DFT results

When α-V₂O₅ (Pmmn) (+0.5% equibiaxial strain in (001)) is calculated with PBEsol, the lowest zone-center optical phonon frequency (negative if imaginary) is 63.01 cm⁻¹, the average high-frequency dielectric constant is 5.556 and the n∞ (orientational average) is 2.357. In experiments on unstrained V2O5 (Pmmn), the electronic permittivity is 4 and the refractive index is 2.42.
When Tl3PuF7 (Cm) is calculated with r²SCAN, the effective mass of holes in the c direction is 14 m_e, the b-axis hole effective mass is 16 m_e and the mh* (⊥ bc plane) is 30 m_e.
We ran r²SCAN+U on ordered Mg₀.₅Cd₀.₅NpO₄ (Cmmm) and found that its volume is 13.2 Å3/atom.
When Ca₂NbO₃N (Cmc2₁) is calculated with r²SCAN, the heat of formation is -2.74 eV atom⁻¹.
When ordered In₁.₅Ga₀.₅O₃ (Ia-3) is calculated with r²SCAN, the E_hull is 39 meV per atom, the cohesive energy is 4.58 eV atom⁻¹ and the ρ_calc is 6.91 g/cc.
When LuVO3 (Pnma) is calculated with r²SCANh, the volume magnetization μ0M is 0.43 T and the energy advantage of parallel spin alignment over the best alternative arrangement is 4 meV per magnetic atom.
We ran r²SCAN+rVV10 on Ca₆YTe₈ (Fm-3m) and found that its B0 is 36 GPa.
We ran r²SCAN on Pd₈InTe₂ (C2/m) and found that its shear modulus G is 30.9 GPa, its elastic modulus is 85.2 GPa, its Poisson ratio (ν) is 0.38, its ρ_calc is 10.8 g/cc, its incompressibility K is 109 GPa and its universal elastic anisotropy index is 1.2.
When LiSbBr6 (C2/m) is calculated with r²SCAN+rVV10, the average QTAIM charge of Li is 0.91 e, the average QTAIM charge of Sb is 1.82 e and the average QTAIM charge of Br is -0.45 e.
We ran HSE06+SOC on CsAg₃S₂ (C2/m) and found that its S (undoped, second-best conducting axis, 900 K) is -736 μV K⁻¹ and its Seebeck coefficient α without doping (third most conductive axis, T = 900 K) is -663 μV K⁻¹.
When BaPb₂O₂S (P2₁/m) is calculated with HSE06, the calculated Eg^dir is 3.18 eV, the calculated SOC-corrected band gap is 2.88 eV and the calculated direct band gap with SOC is 3.01 eV.
We ran PBEsol on BaTaO₃ (Pm-3m) and found that its heat of formation is -2.99 eV atom⁻¹.
When MgH₄O₂Br₂ (C2/m) (lattice parameters set to MgH₄O₂I₂ values) is calculated with PBEsol (remark: without LO-TO splitting), the ω_max(Γ) is 3508 cm⁻¹.
When GaPO₃Se (P1) is calculated with r²SCAN, the powder d_eff is 3.02 pm/V, the maximum second-order NLO coefficient d for co-polarized fundamental and SH waves is 6.05 pm/V and the Miller's delta is 0.281 pm/V.
We ran rVV10 on CI₃F (Pnma) (at a pressure of 4.5 GPa) and found that its calculated minimum direct band gap is 1.433 eV.
We ran r²SCAN on FeCoIr3 (R3m) and found that its volume-specific absorption cross-section σ_abs/V of a small sphere in H₂O (400–700 nm) is 9.9 μm²/μm³ and its volume-specific absorption cross-section σ_abs/V of a small sphere in H₂O (700–1350 nm) is 2.1 μm²/μm³.
When Ag₃NbSe₂Te₂ (Fmm2) (lattice parameters set to K₃NbSe₂Te₂ values) is calculated with HSE06, the calculated bandgap energy is 1.95 eV.
When Al₂SeO₆ (P-31m) (temperature: 300, mass of: Al, mass: 13.5) is calculated with Boltzmann equation in r²SCAN, with Al's mass set to 13.5, the directionally averaged κL at 300 K from the r2SCAN phonon BTE with one element's mass altered is 38.11 W/m·K, the maximum directional κL at 300 K from the r2SCAN phonon Boltzmann transport equation with one element's mass modified is 48.46 W/m·K, the lattice thermal conductivity along the least conductive direction at 300 K (BTE, r2SCAN, one element's atomic mass modified) is 32.93 W/m·K, the lattice thermal conductivity anisotropy κ_max/κ_min at 300 K with one element's mass changed (BTE, r2SCAN) is 1.47, the orientationally averaged lattice thermal conductivity κl at 300 K with monoisotopic elements and mass substitution on one species (Peierls–Boltzmann equation, r2SCAN) is 39.33 W/m·K and the mean fractional linewidth ⟨Γ/ω⟩ at T = 300 K from the phonon BTE (r2SCAN, one element assigned a different mass) is 0.57 %.
When P_Te in CsTe (Pbam) (site fraction 1/16) is calculated with revPBE0, the calculated largest gap near EF is 1.871 eV, the calculated energy gap between occupied and unoccupied states is 1.871 eV, the total magnetic moment per cell is 1 μB and the largest local magnetic moment (spin contribution) is 0.299 μB.
When V3CrGa2C2 (P3m1) is calculated with r²SCAN, the logarithmic volume derivative of the magnetic moment is 3.77 and the incompressibility K is 170 GPa.
When ordered Be₂Zr₀.₅Ti₀.₅ (Immm) (+1% equibiaxial strain in (001)) is calculated with PET-MAD-S 1.6 (machine-learned potential), the lowest zone-center optical phonon frequency (negative if imaginary) is -54.57 cm⁻¹.
We ran HSE06 on Ni3Bi2 (P-3m1) and found that its calculated bandgap energy is 0.00 eV.
When Th(SO₄)(OH)₂ (Pnma) is calculated with r²SCAN, the volume is 12.7 Å3/atom. Experiment gives it a volume of 12.45 Å³/atom (100 K, diffraction).
We ran PBE0 on the Ge_Al-Nᵢ associate in wurtzite AlN (P6₃mc) (remark: the host may rearrange around Ge_Al–N_i(-4); Ge_Al–N_i(-4) may not be converged) and found that its (4−/2−) charge transition level above the VBM is 5.78 eV.